Simulation summary

With DFT (PBE), we obtain for Tl$_{2}$PbCdSe$_{4}$ (space group C2) (compare: mixture) a volume in PBE of 29.07 Å³ per atom and a formation energy in PBE of -0.365 eV per atom.
Experiment gives Co2B (I4/mcm) an ordered moment of 0.8 μB (tetragonal CuAl2-type, for Co). With DFT (PBEsol), we obtain for dicobalt boride (space group I4/mcm) a density of states within about 0.2 eV of the Fermi level of 1.064 states/eV per atom, a spin polarisation near the Fermi level of -49.62 % and a largest spin moment on one atom of 0.902 μB.
With r2SCAN+rVV10, we obtain for Sr$_{3}$Os$_{2}$Tc$_{2}$O$_{12}$ (space group P$\bar{4}$m2) a volume of 12.5 Å³/atom.
Calculations on dolomite-type MgB$_{2}$SnO$_{6}$ with DFT (PBEsol) yield a calculated smallest direct gap of 3.901 eV.
Calculations on LiScIrGa (space group F$\bar{4}$3m) with PBEsol with the coupling to phonons yield a Sommerfeld coefficient γ of 9.42 mJ/(mol K²).
Calculations on NaBa$_{2}$IO$_{6}$ (space group P2$_{1}$) with DFT (PBE) yield a volume of 16.7 Å³/atom.
Calculations on Cs$_{2}$ZnO$_{2}$ (space group I4/mmm) with r2SCAN+rVV10 yield a hole self-trapping energy of 0.25 eV and a depth of the self-trapped hole's level of 0.83 eV.
Calculations on Mg2Pd9Pb (space group I4mm) with r2SCAN meta-GGA yield a density of 10.65 g/cm³, an energy above competing phases of 14 meV/atom, a cohesive energy of 4.00 eV/atom and a states at Fermi level of 0.77 per eV per atom.
With r2SCANh, we obtain for Rb$_{2}$AgTaS$_{4}$ (space group Fddd) a calculated band gap of 3.50 eV.
With r2SCAN+rVV10, we obtain for RhSbS (space group P2$_{1}$3) a formation energy of -0.69 eV/atom.
With r2SCAN+U, we obtain for BaLa2NiO5 (space group Immm) a largest atomic moment of 1.63 μB, a magnetisation of 0.00 T and a lead of parallel spins over the best other order of -51 meV per magnetic atom.
Calculations on Heusler ScPd$_{2}$Al with PET-OMAD-S (machine-learned potential) yield a volume of 15.7 Å³/atom.
Calculations on B2 cobalt aluminide (space group Pm$\bar{3}$m) with DFT (PBEsol) (remark: without LO-TO splitting) yield a highest zone-center phonon of 341 cm-1.
In experiments on unstrained BN (h-BN, P63/mmc), the band gap is 5.97 eV (approximate). Calculations on wurtzite boron nitride (+0.75% shear strain between [11-20] and [0001]) with non-SCC DFTB (tight binding) yield a calculated band gap of 8.83 eV.
With r2SCAN meta-GGA, we obtain for perovskite-type RbNbO3 (space group Amm2) a density of 5.45 g/cm³, an energy above competing phases of 28 meV/atom and a cohesive energy of 5.84 eV/atom.
Calculations on Hf$_{2}$RhPd$_{2}$Si$_{2}$ (space group Pbam) with DFT (PBE) yield a formation energy of -0.89 eV/atom.